SrHfO₃/SrZrO₃ interface grown on SrHfO₃(001) by a dielectric-dependent hybrid with spin–orbit coupling (remark: this method failed a lab check: barrier for electrons) => conduction band offset (SrZrO₃ relative to SrHfO₃) -0.536 eV
Cs₂SnCl₄ (I4/mmm) by r²SCAN+rVV10 => ρ 3.37 g cm⁻³, energy relative to the most stable decomposition products 32 meV/atom, E_coh per atom 3.34 eV per atom
LaNiZn (P-62m), (10-12) face, no spin by r2SCAN meta-GGA => vacuum work function 2.98 eV
Li₃TaO₄ (C2/m), +2% biaxial strain in the (001) plane, other dimensions held by mBJ => theoretical band gap 4.15 eV; vs lab value: unstrained Li3TaO4 (alloy, Fm-3m): band gap 4.65 eV